[r2SCAN+U] Li2NiMn2TiO8 (space group C2/m): cell volume per atom = 10 Å^3/atom
[r2SCAN+rVV10] C12H23PSe (space group P-1): cell volume per atom = 8 Å^3/atom
[MS0] B2 LuZn (space group Pm-3m): cell volume per atom = 21 Å^3/atom [experimental value: volume 21.27 Å³/atom (diffraction)]
[r2SCAN] CrB-type ScSi, no spin: cell volume per atom = 18 Å^3/atom